DFT results

cubic Sr$_3$Cu$_4$Sn$_4$ (I$\bar{4}$3m, #217)
functional: DFT-r2SCAN
volume: 24.0 Å³ per atom

delafossite ScCuO2 (R-3m)
functional: CHGNet 0.3.0 (machine-learned potential)
volume: 13.0 Å³ per atom
expt.: volume = 12.75 Å³/atom (diffraction)